Simulation summary

- GdZnAsO in P4/nmm: r2SCAN meta-GGA calculated band gap 1.4 eV
- Cs₄ZnCl₆ in Im-3m, at 1.5 GPa: PBE0@PBE calculated band gap 6.2 eV
- SiC in P3m1, +1% uniaxial strain along [1-100]: GGA-PBEsol calculated band gap 0.4 eV; vs lab value: unstrained SiC (4H polytype, P63mc): band gap = 3.26 eV
- Pb in Fm-3m: WC calculated band gap 0.0 eV; vs lab value: band gap = 0 eV (a metal, no gap)
- Al2PAs in R3m, (11-20) surface, 11.9 Å film: HSEsol calculated band gap 1.7 eV
- InGa₂Al₂Sb₅ in R3m, (11-20) surface, 8.8 Å film: GGA-PBEsol calculated band gap 0.6 eV
- LaCu₅Ga₃ in Cmcm: r2SCAN meta-GGA calculated band gap 0.0 eV
- AlBNP in P3m1: GW (G0W0@PBE) calculated band gap 2.1 eV
- zinc blende indium phosphide: GLLB-SC calculated band gap 1.5 eV; vs lab value: band gap = 1.35 eV (cubic (-43m))
- Cs₃BAs₂ in C2/c: HSE06 hybrid DFT calculated band gap 2.3 eV; vs lab value: Cs3BAs2 (monoclinic): band gap = 1.8 eV (single crystal)
- YTlTe2 in R-3m: WC calculated band gap 0.4 eV
- β-cristobalite-type GeO2 in I-42d: HSE06@PBE calculated band gap 5.6 eV; vs lab value: GeO2 (rutile, P42/mnm): band gap = 4.68 eV
- LuYS3 in Imm2: HSE06 hybrid DFT calculated band gap 2.5 eV
- BaZn₂ in Imma: GGA-PBE calculated band gap 0.0 eV
- Li₂Pb₂Te₃ in Pnma: r2SCAN+rVV10 calculated band gap 1.4 eV
- kyawthuite (bismuth antimonate), start: r²SCAN: GW (G0W0@r2SCAN) calculated band gap 4.6 eV